hexagonal vanadium diboride; PBEsol; average volume per atom 8 Å³/atom; vs observed: volume 7.82 Å³/atom (diffraction)